Computed values

Within the RPA on formation and cohesion (on r2SCAN's orbitals), La5Sb4S [I4/m] is found to have a ΔE_f^RPA of -1.56 eV/atom.
Within the RPA on formation and cohesion (on r2SCAN's orbitals), B2 HfRu [Pm-3m, no. 221] is found to have a ΔE_f^RPA of -0.84 eV/atom and a RPA atomization energy per atom of 7.30 eV/atom. Measurements on HfRu (Pm-3m) find a formation enthalpy of -183.6 kJ/mol (calorimetry).